{"formula": "BaSi2B2O8 (Pnma, 52 atoms per cell, diffraction)", "source": "experimental", "cell volume": "601.6 Å³, or 11.57 Å³ per atom"}
{"formula": "HfO2 (CaF2 type (C1), Fm-3m, 12 atoms per cell)", "source": "experimental", "cell volume": "132.7 Å³, or 11.05 Å³ per atom"}
{"formula": "K3YV2O8 (P-3m1, 14 atoms per cell, 293 K, diffraction)", "source": "experimental", "cell volume": "229.1 Å³, or 16.37 Å³ per atom"}
{"formula": "LuMnSi (Pnma, 12 atoms per cell, diffraction)", "source": "experimental", "cell volume": "211.8 Å³, or 17.65 Å³ per atom"}